DFT results

formula & symmetry & case & theory & result & measured \\
\hline
tetragonal Cs2Rb2OAt2 & I4/mmm, tetragonal & - & PBE0 & theoretical direct band gap 2.722 eV; arithmetic mean of the Voigt and Reuss shear moduli 4.26 GPa; Hill-averaged Young's modulus 11.12 GPa; C11 19.96 GPa; C12 6.74 GPa; C13 4.09 GPa & - \\
orthorhombic Ca2SnTe3 & Immm, orthorhombic & - & HSE06 & theoretical direct band gap 1.559 eV & - \\
trirutile ZnTa2O6 & - & +3% uniaxial strain along [001], other dimensions held & GGA-PBEsol & theoretical direct band gap 2.693 eV & unstrained ZnTa2O6 (Pbcn): band gap = 4.36 eV \\
monoclinic In5BiS9 & Cm, monoclinic & - & r²SCAN+D3(BJ) & theoretical direct band gap 2.050 eV & - \\
palmierite-type Sr3V2O8 & - & +2% biaxial strain in the (10-10) plane & r²SCAN & theoretical direct band gap 4.160 eV & unstrained Sr3V2O8 (R-3m): band gap = 3.75 eV (powder, UV-vis diffuse reflectance) \\
(11-20) rhombohedral LiLuTe2 surface & R-3m, rhombohedral & 18.9 Å film & HISS+SOC & theoretical direct band gap 1.847 eV & - \\
trigonal Pb2CdBr6 & P-31m, trigonal & -1.5% uniaxial strain along [11-20], other dimensions held & HSE06 & theoretical direct band gap 3.635 eV & - \\
K2S2O5 & P21/m & - & SCAN0 & theoretical direct band gap 5.912 eV & - \\